Computed values

Crystal	Space group	System	Theory	Calculated VBM–CBM gap [eV]	measured
Ga₀.₉₃₃Ru₀.₀₆₇P	F4̄3m, cubic	statistically disordered mixed crystal	HSE06	0.98	-
Mg2Ir5B2P	P4/mbm	-	r2SCAN	0.00	-
Na₂GePoO₆	P3̄1c, trigonal	-	HSE06	2.92	-
Na2UGeSe4	P2/m	-	HSE06	1.81	-
ordered In₀.₄Al₀.₆P₀.₈Sb₀.₂	R3m, rhombohedral	+2% biaxial strain in the (11-20) plane, other dimensions held	HSE06	0.96	-
Cu₅Mg(100) surface	C2/m, monoclinic	11.6 Å film	r2SCAN	0.00	-
Cd2HgMgTe4	Cm	-	GLLB-SC	1.18	-
Bi₂Ca₂Se₅	P3̄m1, trigonal	-	HSE06	1.44	-
vacancy-ordered layered perovskite cesium bismuth bromide	-	on the r2SCAN+rVV10 structure	G0W0 from r2SCAN, plus r2SCAN's shift by spin-orbit coupling	3.25	optical gap 2.62 eV (powder, absorption edge)
ordered Cs₀.₅Rb₀.₅BrF₂	R3̄m, rhombohedral	-	r2SCAN	3.52	-
Ir₂HfY	P4/mmm, tetragonal	-	SOGGA	0.00	-
NpBaK₂O₅	Immm, orthorhombic	-	HSE06	4.06	-
SnLaBa₂Se₅	Cmc2₁, orthorhombic	-	HSE06	0.00	-
Ga₂ZnIr₂Co₂Fe	Imma, orthorhombic	-	PBEsol	0.00	-
Ca₂SrBa₃S₆	Cm, monoclinic	-	HSE06	3.12	-
TaHfCa₂N₄	P2/m, monoclinic	-	r2SCAN	0.00	-
CuLiNa₃TeO₆	C2, monoclinic	-	HSE06	3.83	-
Bi₁₅Po₂O₁₆Cl₁₅	P4mm, tetragonal	-	HSE06+D3	1.95	-
Ba2Sr4ReTc5O18	I4/mmm	-	HSE06	1.80	-
SnHf₃O₈	P2, monoclinic	-	r2SCANh	5.37	-
Ti2Pt2CuPdAu2	P-4m2	1 + 1 superlattice	LAK	0.00	-
orthorhombic bismuth niobate	-	-	r2SCAN0	5.42	optical gap 3.08 eV (at an unstated temperature, by diffuse reflectance, on a polycrystal)
SrLaMnN4	P21/m	-	HSE06	2.11	-
caesium periodate (CsIO₄)	Pnma, orthorhombic	-	HSE06	4.65	-